Calculated properties

PBEsol+DMFT run on Ca2CuF8 (C2/m, no. 12), (010) in-plane biaxial strain of +2% finished: electronic specific heat coefficient C_el/T = 45.71 mJ/(mol K²)
DFT (r2SCAN) run on Sc4AuC2Bi (P-6m2, no. 187) finished: energy above the convex hull = 15 meV/atom, cohesive energy per atom = 5.37 eV atom⁻¹, density of states at the Fermi level = 0.40 per eV per atom, unrenormalized Sommerfeld coefficient γ_0 = 7.44 mJ/(mol K²), density = 7.11 g/cm3, formation energy E_f calculated with spin–orbit coupling (SOC) = -0.739 eV atom⁻¹
PBEsol+DMFT run on TaMoRu2Si2 (Pmm2), 1 + 1 superlattice finished: electronic specific heat coefficient C_el/T = 6.714 mJ/(mol K²)
DFT (r2SCAN) run on ordered Ta0.5Nb1.5Ru (Cmmm, no. 65) finished: energy above the convex hull = 62 meV/atom, cohesive energy per atom = 6.89 eV atom⁻¹, density of states at the Fermi level = 0.45 per eV per atom, unrenormalized Sommerfeld coefficient γ_0 = 3.15 mJ/(mol K²), density = 11.16 g/cm3, formation energy E_f calculated with spin–orbit coupling (SOC) = -0.251 eV atom⁻¹
DFT (r2SCAN) run on Ag4Zn5Al2 (P2/m, no. 10) finished: energy above the convex hull = 70 meV/atom, cohesive energy per atom = 2.34 eV atom⁻¹, density of states at the Fermi level = 0.22 per eV per atom, unrenormalized Sommerfeld coefficient γ_0 = 5.8 mJ/(mol K²), density = 7.72 g/cm3
r2SCAN+rVV10 run on ZnV2O2F8 (P-1, no. 2) finished: constant-volume heat capacity at 50 K = 51 J/(mol K), constant-volume heat capacity at 100 K = 124 J/(mol K), constant-volume heat capacity at 200 K = 212 J/(mol K), constant-volume heat capacity at 298 K = 255 J/(mol K), constant-volume heat capacity at 600 K = 300 J/(mol K), constant-volume heat capacity at 1000 K = 315 J/(mol K)
DFT (r2SCAN) run on Th2Cd3Sn3 (Pmmm, no. 47) finished: energy above the convex hull = 29 meV/atom, cohesive energy per atom = 3.48 eV atom⁻¹, density of states at the Fermi level = 0.56 per eV per atom, unrenormalized Sommerfeld coefficient γ_0 = 10.48 mJ/(mol K²), density = 9.23 g/cm3, formation energy E_f calculated with spin–orbit coupling (SOC) = -0.372 eV atom⁻¹
r2SCAN+rVV10 run on SbAs2P (R3m, no. 160) finished: energy above the convex hull = 63 meV/atom, cohesive energy per atom = 3.06 eV atom⁻¹, density of states at the Fermi level = 0.09 per eV per atom, unrenormalized Sommerfeld coefficient γ_0 = 0.80 mJ/(mol K²), density = 5.57 g/cm3, formation energy E_f calculated with spin–orbit coupling (SOC) = 0.060 eV atom⁻¹
PBEsol+DMFT run on ZrTa2MoS8 (Pmm2, no. 25) finished: electronic specific heat coefficient C_el/T = 19.93 mJ/(mol K²)
DFT (r2SCAN) run on PuB2C (R-3m, no. 166) finished: energy above the convex hull = 0.0 meV/atom, cohesive energy per atom = 6.32 eV atom⁻¹, density of states at the Fermi level = 0.63 per eV per atom, unrenormalized Sommerfeld coefficient γ_0 = 5.88 mJ/(mol K²), density = 10.04 g/cm3, formation energy E_f calculated with spin–orbit coupling (SOC) = -0.526 eV atom⁻¹ [observed: Sommerfeld coefficient 14 mJ/(mol K²) (at low temperatures, by relaxation calorimetry, on a polycrystal)]
PBEsol+DMFT run on BaTi2ZrO6 (P4/mmm) finished: electronic specific heat coefficient C_el/T = 15.34 mJ/(mol K²)
r2SCAN+rVV10 run on Y6TiBi2 (P-62m, no. 189) finished: energy above the convex hull = 42 meV/atom, cohesive energy per atom = 4.49 eV atom⁻¹, density of states at the Fermi level = 0.72 per eV per atom, unrenormalized Sommerfeld coefficient γ_0 = 15.21 mJ/(mol K²), density = 6.27 g/cm3, formation energy E_f calculated with spin–orbit coupling (SOC) = -0.469 eV atom⁻¹
PBEsol+DMFT run on HfTiRu (Cmcm, no. 63) finished: electronic specific heat coefficient C_el/T = 7.560 mJ/(mol K²)
r2SCAN+rVV10 run on non-crystalline Ta2O5–Y2O3–TiO2 (61 mol% Ta2O5, 29.5 mol% Y2O3, 9.5 mol% TiO2) (remark: a learned potential made the glass) finished: vibrational entropy at 300 K = 2.48 k_B per atom, zero-point energy = 69.3 meV/atom
DFT (r2SCAN) run on Cu6Sn5 with In on 1 of 10 Sn sites finished: (V_compound − V_elements)/V_elements = -6.05 %, formation enthalpy = -0.0459 eV/atom, formation energy relative to competing phases = 0.0023 eV/atom
DFT (r2SCAN) run on LaNiIr (Imma, no. 74) finished: energy above the convex hull = 5 meV/atom, cohesive energy per atom = 5.80 eV atom⁻¹, density of states at the Fermi level = 0.67 per eV per atom, unrenormalized Sommerfeld coefficient γ_0 = 4.74 mJ/(mol K²), density = 12.26 g/cm3, formation energy E_f calculated with spin–orbit coupling (SOC) = -0.562 eV atom⁻¹
DFT (r2SCAN) run on Hf2FeZn (P4/mmm, no. 123) finished: energy above the convex hull = 69 meV/atom, cohesive energy per atom = 4.88 eV atom⁻¹, density of states at the Fermi level = 0.50 per eV per atom, unrenormalized Sommerfeld coefficient γ_0 = 4.72 mJ/(mol K²), density = 11.76 g/cm3, formation energy E_f calculated with spin–orbit coupling (SOC) = -0.171 eV atom⁻¹
PBEsol+DMFT run on V4CrMn (P4/mmm, no. 123), (100) in-plane biaxial strain of +2.4% finished: electronic specific heat coefficient C_el/T = 15.108 mJ/(mol K²)
DFT (r2SCAN) run on a-W64Ta36 (remark: a learned potential made the glass; some cells are partly ordered) finished: density of states at the Fermi level = 0.72 per eV per atom, Sommerfeld constant from the bare density of states = 2.0 ×10⁻⁴ k_B/K per atom
r2SCAN+DMFT at 600 K with a fixed double counting run on Ti2Co2NiCuInSn (Pmm2, no. 25), double counting: fixed, bands: r2scan, kelvin: 600 finished: minimum of the magnetic-ion character at the VBM and at the CBM (DMFT, 0 if gapless or if the gap is set by a wide band) = 0.00 %, electronic heat capacity coefficient by DMFT = 28.8 mJ/(mol K²)
DFT (r2SCAN) run on Rh4ZnAl3 (I4/mmm, no. 139) finished: energy above the convex hull = 0.0 meV/atom, cohesive energy per atom = 5.29 eV atom⁻¹, density of states at the Fermi level = 0.18 per eV per atom, unrenormalized Sommerfeld coefficient γ_0 = 3.36 mJ/(mol K²), density = 8.78 g/cm3
r2SCAN+rVV10 run on ScGaI (P-3m1) finished: energy above the convex hull = 0.0 meV/atom, cohesive energy per atom = 3.93 eV atom⁻¹, density of states at the Fermi level = 0.22 per eV per atom, unrenormalized Sommerfeld coefficient γ_0 = 1.59 mJ/(mol K²), density = 5.19 g/cm3, formation energy E_f calculated with spin–orbit coupling (SOC) = -1.024 eV atom⁻¹
PBEsol+DMFT run on CrIr4, (110) film, about 8 Å thick ({210} on the underlying cubic axes), with Ni for the outermost Ir finished: electronic specific heat coefficient C_el/T = 29.840 mJ/(mol K²)
DFT (r2SCAN) run on Ti2MnPt (P4/mmm, no. 123) finished: energy above the convex hull = 64 meV/atom, cohesive energy per atom = 5.13 eV atom⁻¹, density of states at the Fermi level = 0.84 per eV per atom, unrenormalized Sommerfeld coefficient γ_0 = 7.92 mJ/(mol K²), density = 9.44 g/cm3, formation energy E_f calculated with spin–orbit coupling (SOC) = -0.564 eV atom⁻¹